Simulation summary

Formula; Space group; Case; Functional; Remark; Top optical phonon [cm⁻¹]; experimental value
AlB2-type yttrium diboride; P6/mmm; -; PET-MAD-S 1.6 (machine-learned potential); without LO-TO splitting; 584; -
B1 zirconium carbide; -; -; r2SCAN; without LO-TO splitting; 406; zone-centre TO phonon = 13 THz (zone-centre optical mode, TO and LO not distinguished)
Li3Sb; Fm-3m; -; HSE06; without LO-TO splitting; 340; -
NbCu2Ir; P4/mmm; -; r2SCAN; without LO-TO splitting; 237; -
thallium perrhenate; P213; -; r2SCAN; without LO-TO splitting; 998; -
hexagonal molybdenum phosphide; -; -; PBEsol; without LO-TO splitting; 412; highest zone-centre phonon = 409 cm⁻¹ (single crystal, Raman at room temperature)
zinc oxide; F-43m; -1.2% (001) biaxial strain; PBEsol; without LO-TO splitting; 400; unstrained ZnO (P63mc): highest zone-centre phonon = 551.7 cm⁻¹ (single crystal, 10 K, inelastic neutron scattering)
LiMgRhSn; F-43m; -; PET-OMAD-S (machine-learned potential); without LO-TO splitting; 365; -
CdHgZnS3; Imm2; -; Stillinger-Weber (force field); without LO-TO splitting; 442; -
L12 Pd3Ti; -; -; PET-OMAD-S (machine-learned potential); without LO-TO splitting; 210; -
rutile tin dioxide; -; -0.5% uniaxial strain parallel to [001]; PBEsol; without LO-TO splitting; 735; unstrained SnO2 (rutile, P42/mnm): highest zone-centre phonon = 779.2 cm⁻¹ (powder, Raman)
magnesium iodate; P21; -; r2SCAN; without LO-TO splitting; 853; -